Calculated properties

- LaAuGa<sub>3</sub> (space group Cmcm): r²SCAN D(E<sub>F</sub>) 0.36 per eV per atom
- Ba<sub>2</sub>BiSb<sub>2</sub> (space group P4/mbm): r2SCAN+rVV10 DOS at the Fermi level (SOC included) 0.71 per eV per atom
- ordered Cd<sub>0.8</sub>Zn<sub>0.2</sub>Se (space group R3m), (11-23) surface plane: r2SCAN+rVV10 surface formation energy 0.55 J/m^2
- YMnCoC<sub>2</sub> (space group I-4m2): r²SCAN yttrium 4d occupation number per atom 2.0, manganese 3d occupation number per atom 5.8, occupied Mn 3d band center relative to the Fermi level -2.67 eV, cobalt 3d occupation number per atom 7.7, occupied Co 3d band center relative to the Fermi level -2.66 eV, carbon 2p occupation number per atom 3.3
- LuFeNSe (space group P4/mmm): GGA-PBEsol (remark: not the ground state) cell volume per atom 15.3 A^3/atom
- Ba on 4H-SiC(000-1): r²SCAN interface energy E<sub>int</sub> 1.49 J/m^2
- ZrRhPdCu (space group Pmmm): PET-OMAD-S (machine-learned potential) lowest ω<sub>opt</sub>(Γ) (< 0 if imaginary) 141.2 cm⁻¹
- HfTaSe<sub>2</sub>Te<sub>2</sub> (space group P2/m): BEEF-vdW ΔE<sub>f</sub> -0.77 eV per atom
- Ba<sub>6</sub>Sr<sub>3</sub>Ir (space group Cmcm): r²SCAN calculated E<sub>g</sub>^SOC 0.00 eV
- Na<sub>2</sub>LiNpCl<sub>8</sub> (space group P2/m): r2SCAN+U magnetisation μ<sub>0M</sub> 0.071 T
- TiNbO4(OH) (space group Pnma): r2SCAN + spin-orbit coupling band gap E<sub>g</sub> including spin-orbit coupling (r2SCAN) 3.47 eV
- BaLaAgSe2S (space group Cmcm), S vacancy: r2SCAN+rVV10 with HSE06 band edges (remark: further charges may be stable) zero-phonon energy for electron capture at a centre of charge +2 1.36 eV, lattice relaxation energy for electron capture by the +2 charge state 0.43 eV, mean energy of the phonons coupled to electron capture by a center of charge +2 15 meV, lower bound on the Huang–Rhys factor S for electron capture in charge state +2 29.2, classical energy barrier to non-radiative electron capture by the defect in charge state +2 0.51 eV, peak emission energy E<sub>em</sub> for electron capture at charge +2 (if radiative) 0.93 eV
- RbBi(SO4)2 (space group R-3): r²SCAN minimum S–O interatomic distance 1.45 Å, minimum Bi–O interatomic distance 2.36 Å, minimum Rb–O interatomic distance 3.04 Å
- ordered ZnS<sub>0.75</sub>Se<sub>0.25</sub> (space group P3m1): r²SCAN ΔE<sub>f</sub> -0.95 eV per atom
- orthorhombic dicalcium germanide (100)/marcasite-type osmium diantimonide (110): r2SCAN+rVV10 work of separation W<sub>sep</sub> 1.58 J/m^2, minimum distance across the interface d<sub>min</sub> 2.79 Å, interfacial dipole -2.11 eV
- Mg<sub>14</sub>NiMnO<sub>16</sub> (space group P4/mmm): r2SCAN+U largest sphere-integrated spin magnetic moment 4.14 μB
- Mn<sub>2</sub>Ni<sub>9</sub>Bi (space group P4/mmm): r²SCAN Mn 3d partial density of states at the Fermi level per eV per Mn atom 0.20, Ni 3d partial density of states at the Fermi level per eV per Ni atom 0.53, Bi 6s partial density of states at the Fermi level per eV per Bi atom 0.037, Bi 6p partial density of states at the Fermi level per eV per Bi atom 0.30
- Mo<sub>3</sub>Si<sub>4</sub> (space group I4/mmm): r²SCAN average vacancy-set energy 2.53 eV
- Nb2PtAu (space group Cmmm): PBEsol+DMFT largest local d moment surviving at long times in the paramagnet 0.115 μB, largest instantaneous d-shell moment m<sub>inst</sub> 1.740 μB, QP mass enhancement 1.102
- Cu2F3 (space group P-1): r2SCAN+U copper 3d occupation number per atom 9.5, Cu 3d-band center vs. VBM (occupied states) -2.65 eV, fluorine 2p occupation number per atom 5.7, F 2p-band center vs. VBM (occupied states) -5.44 eV
- Rh<sub>3</sub>CuZn<sub>2</sub> (space group Cmmm): r²SCAN ΔE<sub>f</sub> -0.23 eV per atom
- Zr<sub>4</sub>Cu<sub>3</sub>As<sub>8</sub> (space group P-4m2): r²SCAN minimum Cu–As interatomic distance 2.39 Å, first-neighbor distance r(As–As) 2.67 Å, minimum Zr–As interatomic distance 2.82 Å
- Co<sub>4</sub>Si (space group I4/m), -0.5% axial strain in the [001] direction: PBEsol+DMFT largest local d moment surviving at long times in the paramagnet 0.467 μB, largest instantaneous d-shell moment m<sub>inst</sub> 1.501 μB, QP mass enhancement 1.800
- orthorhombic molybdenum hemicarbide: r²SCAN a 4.731 Å, length of lattice vector b 6.056 Å, cell parameter along the c axis 5.214 Å [measured: a = 4.731 Å (powder XRD, on the paper's own axes)]